r2SCAN run on Ca₂Zn₃Ga₅ in #72 finished: volume = 18.9 Å³ per atom
r2SCAN run on Bi₂O₃ in #12, treated as non-magnetic finished: volume = 18.0 Å³ per atom [measured: Bi2O3 (P-421c): volume 16.88 Å³/atom (diffraction)]
r2SCAN+rVV10 run on C₉H₂₁ClF₃N₃Si in #161 finished: volume = 8.2 Å³ per atom
PET-OMat-S (machine-learned potential) run on Ga3P2Sb in I-4m2 finished: volume = 23.7 Å³ per atom
MACE-MPA-0 (machine-learned potential) run on CdHg₂SeTe₂ in #44 finished: volume = 34.8 Å³ per atom
HSE12 run on Ti5Mo4Al in P4/mmm finished: volume = 15.8 Å³ per atom
r2SCAN+rVV10 run on Sr8SbP4 in C2/m finished: volume = 40.8 Å³ per atom
r2SCAN run on Y16Mg3Ni4Al in R3m finished: volume = 26.4 Å³ per atom